Simulation summary

Rb6OBr4 (R-3c, rhombohedral) was studied in r²SCAN+rVV10, where its V/N equals 35.8 Å3/atom. Experiment gives it a volume of 36.95 Å³/atom (diffraction).
A (010) slab of SbTe4 (C2/m, monoclinic) was studied in r²SCAN+rVV10 (remark: perhaps lowered by a distortion), where its surface energy γ equals 0.27 J/m2.
hexagonal Na3Bi (P63/mmc, hexagonal) was studied in r²SCAN + spin-orbit coupling (remark: The undoped crystal's own electrons and holes change the coefficient by 10 μV/K or more up to 10¹⁹ per cm³ at 300 K, up to 10²⁰ at 600 K and up to 10²⁰ at 900 K, and the second set's often at heavier doping and lower temperature too. Those values, of which some even have their sign reversed, hang on the gap, and on giving electrons and holes the same relaxation time. r2SCAN can close a real gap), where its undoped thermopower S at 300 K with relaxation time inversely proportional to the DOS equals -81 uV/K, its undoped thermopower S at 600 K with relaxation time inversely proportional to the DOS equals -57 uV/K and its undoped thermopower S at 900 K with relaxation time inversely proportional to the DOS equals -50 uV/K.
Within DFT-r2SCAN, YMgNi4Sn2 (R-3m) is found to have a nearest-neighbour Mg–Ni distance of 2.45 Å, a nearest-neighbour Ni–Sn distance of 2.56 Å and a nearest-neighbour Y–Ni distance of 2.92 Å.